Calculated properties

Formula	Symmetry	System	expt.	Functional	Result
Ca6MgCd3In2	I4mm	on the lattice of Ca6MgCd3Al2	-	PBEsol	lowest optical phonon at the zone centre (negative if imaginary) 36.28 cm⁻¹
Tl2ZnGeS4	I-42m	-	-	LDA	lowest optical phonon at the zone centre (negative if imaginary) 12.35 cm⁻¹
BaNi2P2	I4/mmm	at 4.5 GPa	-	AM05	lowest optical phonon at the zone centre (negative if imaginary) 93.26 cm⁻¹
Nb3IrPt2	P4/mmm	-	-	PBEsol	lowest optical phonon at the zone centre (negative if imaginary) 76.28 cm⁻¹; resistivity from phonons at 300 K (in the basal plane) 12.21 μΩ cm; resistivity from phonons at 300 K (along c) 19.51 μΩ cm; electron-phonon coupling constant λ 0.492; electrons' mean free path at 300 K 7.409 nm
K2WO4	I-42m	-	-	PBEsol	lowest optical phonon at the zone centre (negative if imaginary) 70.36 cm⁻¹; mean electronic relative permittivity 2.108; long-wavelength refractive index (mean over directions) 1.452; birefringence (extraordinary less ordinary index) 0.007
CsAgPbF6	P312	using the CsNaPbF6 cell parameters	-	r²SCAN	lowest optical phonon at the zone centre (negative if imaginary) -32.92 cm⁻¹; mean electronic relative permittivity 2.232; long-wavelength refractive index (mean over directions) 1.494
CsAcSeTe	R3m	-1.6% uniaxial strain along [0001]	-	HSE06	lowest optical phonon at the zone centre (negative if imaginary) 48.19 cm⁻¹
magnesium tungsten oxide	I41/a	-	MgWO4 (P2/c): refractive index 2.2027 (at 633 nm, greatest principal value, prism coupler)	PBEsol	lowest optical phonon at the zone centre (negative if imaginary) 83.21 cm⁻¹; mean electronic relative permittivity 4.366; long-wavelength refractive index (mean over directions) 2.090
CsPdO6Cl	P312	-	-	r²SCAN	lowest optical phonon at the zone centre (negative if imaginary) 53.07 cm⁻¹
BAl2PAs2	Immm	-	-	PET-OMat-S (machine-learned potential)	lowest optical phonon at the zone centre (negative if imaginary) -491.7 cm⁻¹
BaCaBeSb2	Cmc21	at 0.5 GPa	-	PET-MAD-S 1.6+D3(BJ) (machine-learned potential)	lowest optical phonon at the zone centre (negative if imaginary) 58.33 cm⁻¹
KZrF5	Immm	(001) biaxial strain, ε = -0.5%	-	r²SCAN	lowest optical phonon at the zone centre (negative if imaginary) 26.65 cm⁻¹; mean electronic relative permittivity 1.875; long-wavelength refractive index (mean over directions) 1.369
NaCd2InSe4	I-42m	-	-	PET-OMAD-S+D3(BJ) (machine-learned potential)	lowest optical phonon at the zone centre (negative if imaginary) 34.19 cm⁻¹
layered perovskite strontium orthotitanate	-	(110) biaxial strain, ε = +0.5%	Sr2TiO4 (I4/mmm): thermal conductivity 2.9 W/(m K) (film, 200 nm, along c, 295 K, time-domain thermoreflectance)	PBEsol	lowest optical phonon at the zone centre (negative if imaginary) 109.3 cm⁻¹; mean lattice thermal conductivity at 300 K 5.199 W/(m K); lattice thermal conductivity across the c axis at 300 K 5.689 W/(m K); lattice thermal conductivity along the c axis at 300 K 4.218 W/(m K); mean lattice thermal conductivity at 300 K with a single isotope of each element 5.215 W/(m K)
WTiSiGe	Pmm2	-	-	PET-OMAD-S (machine-learned potential)	lowest optical phonon at the zone centre (negative if imaginary) 82.98 cm⁻¹
SnSeS4	P2/m	at 4 GPa	-	r2SCAN+rVV10	lowest optical phonon at the zone centre (negative if imaginary) -49.38 cm⁻¹